Computed values

[PBEsol+DMFT] MoP (Cmcm): electronic heat capacity coefficient γ = 3.110 mJ/(mol K²); vs measured: MoP (P-6m2): Sommerfeld coefficient 2.38 mJ/(mol K²) (from the heat capacity, on a single crystal)
[a learned potential, harmonic, at constant volume, without any electrons' part, on a structure that the potential relaxed and DFT didn't] Pb3SbF9 (P4/nmm, No. 129): harmonic heat capacity at 298 K by a learned potential = 296 J/(mol K)